Computed values

According to r2SCAN, Cr1 O6 Y2 (C2/c) has a frequency of the highest phonon mode of 1011 cm⁻¹, a highest long-wavelength LO phonon frequency ω_LO of 1011 cm⁻¹, a phonon band centre of 372 cm⁻¹, an equivalent Debye temperature for the first phonon frequency moment of 713 K, a widest phononic band gap of 305 cm⁻¹ and a zero-point energy correction of 69.1 meV per atom.
According to r2SCAN, molybdenum dinitride (P-6m2) has a frequency of the highest phonon mode of 1084 cm⁻¹, a phonon band centre of 543 cm⁻¹, an equivalent Debye temperature for the first phonon frequency moment of 1041 K, a widest phononic band gap of 204 cm⁻¹, a zero-point energy correction of 100.9 meV per atom and a specific heat capacity at constant volume c_V (T = 298 K) of 0.357 J g⁻¹ K⁻¹.
According to r2SCAN, AgGaSiS4 (I-4) has a frequency of the highest phonon mode of 553 cm⁻¹, a highest long-wavelength LO phonon frequency ω_LO of 553 cm⁻¹, a phonon band centre of 242 cm⁻¹, an equivalent Debye temperature for the first phonon frequency moment of 465 K, a widest phononic band gap of 52 cm⁻¹ and a zero-point energy correction of 45.1 meV per atom.
According to r2SCAN, Mg3Ta2Al18 (Fd-3m) has a frequency of the highest phonon mode of 427 cm⁻¹, a phonon band centre of 223 cm⁻¹, an equivalent Debye temperature for the first phonon frequency moment of 427 K, a widest phononic band gap of 27 cm⁻¹, a zero-point energy correction of 41.4 meV per atom and a specific heat capacity at constant volume c_V (T = 298 K) of 0.561 J g⁻¹ K⁻¹.
At the r2SCAN level, Ag1 Cu1 F6 Zn1 (P-31c) shows a frequency of the highest phonon mode of 481 cm⁻¹, a highest long-wavelength LO phonon frequency ω_LO of 481 cm⁻¹, a phonon band centre of 243 cm⁻¹, an equivalent Debye temperature for the first phonon frequency moment of 467 K, a widest phononic band gap of 19 cm⁻¹ and a zero-point energy correction of 45.3 meV per atom.
At the r2SCAN+U+rVV10 level, Br1 Cl3 W1 (P-1) shows a frequency of the highest phonon mode of 386 cm⁻¹, a highest long-wavelength LO phonon frequency ω_LO of 386 cm⁻¹, a phonon band centre of 169 cm⁻¹, an equivalent Debye temperature for the first phonon frequency moment of 324 K, a widest phononic band gap of 42 cm⁻¹ and a zero-point energy correction of 31.4 meV per atom.
At the r2SCAN+rVV10 level, Sr3AlP3 (Pnma) shows a frequency of the highest phonon mode of 400 cm⁻¹, a highest long-wavelength LO phonon frequency ω_LO of 400 cm⁻¹, a phonon band centre of 189 cm⁻¹, an equivalent Debye temperature for the first phonon frequency moment of 362 K, a widest phononic band gap of 0 cm⁻¹ and a zero-point energy correction of 35.1 meV per atom.
According to r2SCAN+rVV10, Sc2GeTe4 (C2/m) has a frequency of the highest phonon mode of 259 cm⁻¹, a highest long-wavelength LO phonon frequency ω_LO of 259 cm⁻¹, a phonon band centre of 120 cm⁻¹, an equivalent Debye temperature for the first phonon frequency moment of 229 K, a widest phononic band gap of 0 cm⁻¹ and a zero-point energy correction of 22.2 meV per atom.
According to r2SCAN+rVV10, spinel Dy2CdS4 has a frequency of the highest phonon mode of 344 cm⁻¹, a phonon band centre of 180 cm⁻¹, an equivalent Debye temperature for the first phonon frequency moment of 346 K, a widest phononic band gap of 15 cm⁻¹, a zero-point energy correction of 33.5 meV per atom and a specific heat capacity at constant volume c_V (T = 298 K) of 0.286 J g⁻¹ K⁻¹.
According to r2SCAN, D019 trititanium aluminide has a frequency of the highest phonon mode of 333 cm⁻¹, a phonon band centre of 231 cm⁻¹, an equivalent Debye temperature for the first phonon frequency moment of 444 K, a widest phononic band gap of 12 cm⁻¹, a zero-point energy correction of 43.0 meV per atom and a specific heat capacity at constant volume c_V (T = 298 K) of 0.525 J g⁻¹ K⁻¹. Experiment gives it a Debye temperature of 495 K (polycrystal, calorimetric, specific heat).
At the r2SCAN level, Al3 Ca3 N5 (P-1) shows a frequency of the highest phonon mode of 872 cm⁻¹, a highest long-wavelength LO phonon frequency ω_LO of 872 cm⁻¹, a phonon band centre of 408 cm⁻¹, an equivalent Debye temperature for the first phonon frequency moment of 782 K, a widest phononic band gap of 0 cm⁻¹ and a zero-point energy correction of 75.9 meV per atom.
According to r2SCAN, Bi1 Ca1 O5 P1 (P-1) has a frequency of the highest phonon mode of 1115 cm⁻¹, a highest long-wavelength LO phonon frequency ω_LO of 1115 cm⁻¹, a phonon band centre of 411 cm⁻¹, an equivalent Debye temperature for the first phonon frequency moment of 788 K, a widest phononic band gap of 321 cm⁻¹ and a zero-point energy correction of 76.4 meV per atom.